| Compound | Space group | Case | observed | Theory | Volume [Å³ per atom] |
|---|---|---|---|---|---|
| (BaxSr1−x)2In2O5 (x = 0.643) | Ima2, No. 46 | disordered solid solution | - | DFT (r2SCAN) | 16.5 |
| KZn2BO3Cl2 | R32, No. 155 | - | - | MS-B86bl | 22.2 |
| A15-type V3Ge | - | - | volume 13.61 Å³/atom (diffraction) | DFT (r2SCAN) | 13.3 |
| CaGaSb2 | Pmc21, No. 26 | - | - | DFT (r2SCAN) | 29.4 |
| Pt2TeSe4 | Fd-3m, No. 227 | - | - | r²SCAN+rVV10 | 24.6 |
| Ag4Au4Al | Cm, No. 8 | biaxially strained by -2% in the (001) plane | - | DFT-PBEsol | 16.4 |
| Fe5Al4Si | P4/mmm, No. 123 | - | - | DFT (r2SCAN) | 12.1 |
| Mg(VxAl1−x)2O4 (x = 0.75) | I41/a, No. 88 | disordered solid solution | - | r²SCAN+U | 10.4 |
| Ba2LaAg6 | P6/mmm, No. 191 | - | - | MACE-MPA-0 (machine-learned potential) | 28.6 |
| Mg2Sn2Se3Te | Cm | - | - | DFT (LDA) | 24.2 |
| TlInPuCl6 | Pc, No. 7 | - | - | r²SCAN+U | 29.8 |
| Rh6Ga5Sn | Cmmm, No. 65 | - | - | DFT (r2SCAN) | 14.1 |